Calculated properties

tetragonal SrTiO3, Ce-on-Sr substitution (Ce_Sr) | r²SCAN with HSE06 band edges (remark: further charges may be stable; By its imaginary polar vibration the perfect crystal would distort at 0 K, and these numbers are for the undistorted form) | unpaired electrons (charge +2) 0.00 | unpaired electrons (charge +1) 1
BaYInO4 (P2_1/c, monoclinic) | r2SCAN | volume 15.3 Å³ per atom
K3TlIn2I6 (C2/m, monoclinic) | r²SCAN+rVV10 | energy above hull 34 meV/atom | cohesive energy 2.70 eV/atom | density 4.28 g/cm³ | formation energy with spin-orbit coupling -1.080 eV/atom
chalcopyrite ZnGeAs2, +3.6% (001) biaxial strain | PET-OMAD-S (machine-learned potential) | volume 23.2 Å³ per atom [lab value: unstrained ZnGeAs2 (I-42d): volume = 22.40 Å³/atom (diffraction)]
CsTlO2 (R-3m, rhombohedral), (11-20) facet, 5.3 Å thin film | revTPSS | surface ionization energy 4.05 eV
Sc4FeAg3 (P4/mmm, tetragonal) | r2SCAN | plasma frequency 4.63 eV | rms Fermi velocity 4.33 ×10⁵ m/s | resistivity times mean free path 11.2 ×10⁻¹⁶ Ω m² | lowest plasma frequency 3.92 eV | highest plasma frequency 4.95 eV | resistivity times mean free path along best axis 9.64 ×10⁻¹⁶ Ω m²
RbTlO2 (R3m, rhombohedral) | SOGGA | lowest optical phonon at the zone centre (negative if imaginary) 66.41 cm⁻¹
Ti2RuS4 (C2/m, monoclinic) | r2SCAN | elastic constant (C44) 74.2 GPa | elastic constant (C55) 77.1 GPa | elastic constant (C66) 77.5 GPa | elastic constant (C15) -10.7 GPa | elastic constant (C25) 16.3 GPa | elastic constant (C35) 34.2 GPa
C26H39Cl2N2O4Sc (C2, monoclinic) | r²SCAN+rVV10 | elastic constant (C11) 16.5 GPa | elastic constant (C12) 7.2 GPa | elastic constant (C13) 10.6 GPa | elastic constant (C22) 20.7 GPa | elastic constant (C23) 7.5 GPa | elastic constant (C33) 24.2 GPa
Cd2Hg4STe5 (P3m1, trigonal), ε_[1-100] = +1%, uniaxial | Stillinger-Weber (force field) | lowest optical phonon at the zone centre (negative if imaginary) 20.56 cm⁻¹
CaNi4Zn8 (I4/mmm, tetragonal) | r2SCAN | plasma frequency 5.50 eV | rms Fermi velocity 6.26 ×10⁵ m/s | resistivity times mean free path 10.6 ×10⁻¹⁶ Ω m² | lowest plasma frequency 4.18 eV | highest plasma frequency 6.06 eV | resistivity times mean free path along best axis 8.88 ×10⁻¹⁶ Ω m²
Ca3PdPt8 (R-3m, rhombohedral) | r2SCAN | field gradient Vzz (Pd) -9.34 ×10²¹ V/m² | field gradient's asymmetry (Pd) 0.00 | quadrupole coupling size (Pd) 149 MHz | highest NQR line (Pd) 44.7 MHz
Rb2CuI2Cl2 (Cmce, orthorhombic) | r²SCAN+U+rVV10 | electrons per atom (filled shells, Rb 4p) 6.0 | band centre from the valence band top (filled shells, Rb 4p) -9.45 eV | electrons per atom (filled shells, Cu 3d) 9.5 | band centre from the valence band top (filled shells, Cu 3d) -3.27 eV | electrons per atom (filled shells, I 5p) 5.5 | band centre from the valence band top (filled shells, I 5p) -0.85 eV
Y5ScFe2O2 (Amm2) | HISS | calculated band gap 0.00 eV
Y4Ga12Al (Im-3m) | r2SCAN | bulk modulus 77 GPa
TlPbGeCl5 (C2/c, monoclinic) | r²SCAN+rVV10 | calculated band gap 3.19 eV